r²SCAN gives ZrMoTc2 in Fm-3m a density ρ of 9.86 g/cm^3, an E_hull (compound itself excluded from the hull) of 7 meV atom⁻¹, an atomization energy per atom of 6.22 eV/atom and a D(EF) of 0.38 per eV per atom.
r²SCAN gives cubic Laves phase MgZn2 a cell volume per atom of 16 Å^3/atom. Experiment gives MgZn2 (P63/mmc) a volume of 16.23 Å³/atom (diffraction).
GGA-PBE gives a (001)-oriented Ir2 Re1 surface in I4/mmm, no. 139 a workfunction of 5.0 eV.
r2SCAN+D3(BJ) gives Cd1 Te1 ((111) in-plane biaxial strain of +2.25%) a calculated energy band gap of 1.0 eV. In experiments on unstrained Cd1 Te1 (zincblende, F-43m), the band gap is 1.49 eV (298 K, direct).
r²SCAN predicts that Cs1 O4 P1 Pb1 in Pnma, no. 62 has a density ρ of 5.63 g/cm^3, an E_hull (compound itself excluded from the hull) of -38 meV atom⁻¹ and an atomization energy per atom of 4.82 eV/atom.
r²SCAN predicts that Si: silicon with 2 Si and 1 Sn added, structure 6eb761 has an energy difference ΔE with respect to the starting configuration of -0.69 eV.
r2SCAN+U gives O1 V1 in Cm, no. 8 a formation energy from the elements of -2.1 eV/atom. When O1 V1 (Fm-3m) is measured, the formation enthalpy is -100 kcal/mol (298 K).
r²SCAN predicts that Au1 Cs2 in Cmcm, no. 63 has a lowest of the three principal plasma energies of 1.45 eV, an α_sol (flat surface) of 75 %, a visible light transmission (VLT) at 200 nm film thickness of 3 % and an intermediate-to-maximum principal plasma frequency ratio of 0.86.
GGA-PBE predicts that CrRh2Zn in Fm-3m has a magnetic moment per atom of 0.0 μB/atom.
r2SCAN+rVV10 predicts that Au3 Rb2 Zn3 in P3m1, no. 156 has a highest Drude plasma frequency along any direction of 5.76 eV and a range of the plasma energy ħω_p over all directions (highest minus lowest) of 4.07 eV.
r²SCAN predicts that Cs3RbPb4 in Pmn21 has a density ρ of 5.43 g/cm^3, an E_hull (compound itself excluded from the hull) of 19 meV atom⁻¹ and an atomization energy per atom of 2.13 eV/atom.
r²SCAN predicts that Lu3NiGa5 in P-62m has an electrical resistivity at 300 K of 28 micro-ohm cm.
GGA-PBEsol predicts that zincblende BN ([110] axis strained uniaxially by -2%) has a density ρ of 3.567 g/cm^3, an average nearest-neighbor distance of 1.545 angstrom, a shortest center-to-vertex distance in the N coordination polyhedron of 1.545 angstrom, a d_max from N to its first coordination shell of 1.563 angstrom and a mean strain normal to the load axis of 0.220 %. In the lab, unstrained BN (zincblende, F-43m) shows a density of 3.45 g/cm³ (298 K).
r2SCAN+rVV10 predicts that Cl6 Cs2 Cu1 H1 in I4/mmm, no. 139 has a formation energy from the elements of -1.4 eV/atom.
r2SCAN+rVV10 gives KOH·3H2O in Cmm2, no. 35 a magnetic moment per atom of 0.0 μB/atom.
r²SCAN gives S4 Sn1 Tl2 Zr1 in C2/c, no. 15 a DOS effective mass of electrons mde of 0.37 m₀, an effective electron mass mn* in the direction of lowest mass of 0.23 m₀, a heaviest principal electron mass of 0.52 m₀, a splitting between the lowest and next conduction bands at the conduction band minimum of 0.62 eV, a m*_DOS,h of 2.46 m₀ and a hole effective mass in the lightest direction of 0.42 m₀.
r2SCAN+rVV10 predicts that Nb1 Pb1 Se2 in P-6m2, no. 187 has a formation energy from the elements of -0.8 eV/atom.
r2SCAN+rVV10 predicts that Li3 Pa1 Se4 in P2/c, no. 13 has a bulk modulus K of 37 GPa.
GGA-PBEsol predicts that Co4 Ge1 Si3 in R3, no. 146 has a formation energy from the elements of -0.6 eV/atom.
GGA-PBEsol predicts that Ba1 Mg2 Sb2 in P-3m1, no. 164 (constrained to the BaMg2Bi2 lattice) has a hole conductivity effective mass (directional harmonic mean) of 0.218 m₀.
GGA-PBE predicts that a (010)-oriented Cu1 Na1 O2 surface in C2/m, no. 12 (8.3 Å thick film) has a surface electron affinity χ of 3.6 eV.
HSE predicts that As4 Cs2 Sn1 Zn3 in P42/mcm, no. 132 has a calculated energy band gap of 0.4 eV.
SevenNet-l3i5 (machine-learned potential) predicts that HfZrCN in P3m1 has a cell volume per atom of 13 Å^3/atom.
G0W0@r2SCAN gives Mg4 O5 Zn1 in C2/m, no. 12 a smallest direct quasiparticle gap from G0W0 on top of r2SCAN of 7.01 eV and a smallest vertical gap minus band gap by single-shot GW on r2SCAN orbitals of 0.53 eV.